DFT results

Q: What does PBEsol+DMFT give for HfCoNiSi3 [R3m]?
A: The electronic specific heat coefficient C_el/T is 4.956 mJ/(mol K²).

Task: estimate the PBEsol+DMFT result for a (110)-oriented surface of Zr3Fe2Ir [P4/mmm] (9.0 Å thick film).
Answer: electronic specific heat coefficient C_el/T 30.258 mJ/(mol K²)

Q: What does PBEsol+DMFT give for Mn2C [I4/mcm]?
A: The electronic specific heat coefficient C_el/T is 25.926 mJ/(mol K²).

Task: estimate the PBEsol+DMFT result for RuPdP [P4/nmm] (on the lattice of CoPdP).
Answer: electronic specific heat coefficient C_el/T 6.171 mJ/(mol K²)

Task: estimate the PBEsol+DMFT result for LuCu2O4 [I41/a] (+2% uniaxial strain parallel to [001]).
Answer: electronic specific heat coefficient C_el/T 20.216 mJ/(mol K²)

Task: estimate the PBEsol+DMFT result for ordered LaRuGe0.5Si0.5 [P4mm].
Answer: electronic specific heat coefficient C_el/T 5.391 mJ/(mol K²)

Task: estimate the PBEsol+DMFT result for RuPtZnAl [F-43m].
Answer: electronic specific heat coefficient C_el/T 2.964 mJ/(mol K²)

Task: estimate the PBEsol+DMFT result for ordered Ba0.5Sr0.5LaNiO4 [Amm2].
Answer: electronic specific heat coefficient C_el/T 10.647 mJ/(mol K²)

Task: estimate the PBEsol+DMFT result for TaNi2B4 [Immm] (at 3 GPa).
Answer: electronic specific heat coefficient C_el/T 6.783 mJ/(mol K²)

Q: What does PBEsol+DMFT give for YLuTi2O6 [P-3m1] (on the lattice of YLuAl2O6)?
A: The electronic specific heat coefficient C_el/T is 32.85 mJ/(mol K²).

Q: What does PBEsol+DMFT give for Ni5Cu2Au2 [Immm]?
A: The electronic specific heat coefficient C_el/T is 74.043 mJ/(mol K²).

Q: What does PBEsol+DMFT give for TiMoCu2 [Imm2] (on the lattice of TiMoAl2)?
A: The electronic specific heat coefficient C_el/T is 16.000 mJ/(mol K²).

Q: What does PBEsol+DMFT give for Ir2Cu2Ni [C2/m]?
A: The electronic specific heat coefficient C_el/T is 14.440 mJ/(mol K²).

Q: What does PBEsol+DMFT give for RuIrCo4 [Amm2]?
A: The electronic specific heat coefficient C_el/T is 53.070 mJ/(mol K²).

Q: What does PBEsol+DMFT give for Mn3P [I-4] (+1.6% uniaxial strain parallel to [001])?
A: The electronic specific heat coefficient C_el/T is 26.564 mJ/(mol K²).
As measured, unstrained Mn3P (I-4) has a Sommerfeld coefficient of 104 mJ/(mol K²).

Task: estimate the PBEsol+DMFT result for Nb5Se4 [I4/m].
Answer: electronic specific heat coefficient C_el/T 12.087 mJ/(mol K²)
Experimentally, it has a Sommerfeld coefficient of 18.09 mJ/(mol K²) (at a low temperature, by heat capacity, on a polycrystal).

Task: estimate the PBEsol+DMFT result for HfV2C2 [R-3m] (+1.5% uniaxial strain along [11-20]).
Answer: electronic specific heat coefficient C_el/T 6.430 mJ/(mol K²)

Task: estimate the PBEsol+DMFT result for CoAlSi [P21/m].
Answer: electronic specific heat coefficient C_el/T 4.200 mJ/(mol K²)

Q: What does PBEsol+DMFT give for Ta10FeCo [I4/mmm]?
A: The electronic specific heat coefficient C_el/T is 28.90 mJ/(mol K²).

Q: What does PBEsol+DMFT give for the (001) surface of Zr4TiC5 [I4/mmm] (11.5 Å film)?
A: The electronic specific heat coefficient C_el/T is 3.40 mJ/(mol K²).

Q: What does PBEsol+DMFT give for a (010)-oriented surface of TiPtSi2 [Pmn21] (5.6 Å thick film)?
A: The electronic specific heat coefficient C_el/T is 6.896 mJ/(mol K²).

Q: What does PBEsol+DMFT give for TaWMoSi6 [Fmm2]?
A: The electronic specific heat coefficient C_el/T is 6.102 mJ/(mol K²).

Task: estimate the PBEsol+DMFT result for K2ScRuO6 [Amm2] (at the lattice parameters of K2TiRuO6).
Answer: electronic specific heat coefficient C_el/T 13.03 mJ/(mol K²)

Task: estimate the PBEsol+DMFT result for LaFe2Ge2 [I4/mmm].
Answer: electronic specific heat coefficient C_el/T 11.725 mJ/(mol K²)
In the lab, it shows a Sommerfeld coefficient of 36 mJ/(mol K²) (from the heat capacity).

Q: What does PBEsol+DMFT give for IrPd [I41/amd]?
A: The electronic specific heat coefficient C_el/T is 5.002 mJ/(mol K²).

Task: estimate the PBEsol+DMFT result for LaRuPbSi [P21/m] (+1% uniaxial strain parallel to [010]).
Answer: electronic specific heat coefficient C_el/T 3.896 mJ/(mol K²)

Task: estimate the PBEsol+DMFT result for TiCoSi [P4/nmm] (pressure: 10 GPa).
Answer: electronic specific heat coefficient C_el/T 7.350 mJ/(mol K²)

Q: What does PBEsol+DMFT give for PtIrNi [P3m1] (at the lattice parameters of PtCoNi)?
A: The electronic specific heat coefficient C_el/T is 11.592 mJ/(mol K²).

Q: What does PBEsol+DMFT give for VNi6Ge6 [P6/mmm] (on the lattice of HfNi6Ge6)?
A: The electronic specific heat coefficient C_el/T is 55.25 mJ/(mol K²).

Q: What does PBEsol+DMFT give for an ultrathin sheet of NbTe3 [Cmcm] (number of layers: 1)?
A: The electronic specific heat coefficient C_el/T is 5.488 mJ/(mol K²).

Q: What does PBEsol+DMFT give for a (10-10)-oriented slab of triiron aluminide (Fe3Al) (~9 Å slab cut parallel to {10-10} of the hexagonal parent structure, with Ni occupying the outermost Fe sites)?
A: The electronic specific heat coefficient C_el/T is 100.24 mJ/(mol K²).

Task: estimate the PBEsol+DMFT result for ZrTiCu [I4mm].
Answer: electronic specific heat coefficient C_el/T 4.218 mJ/(mol K²)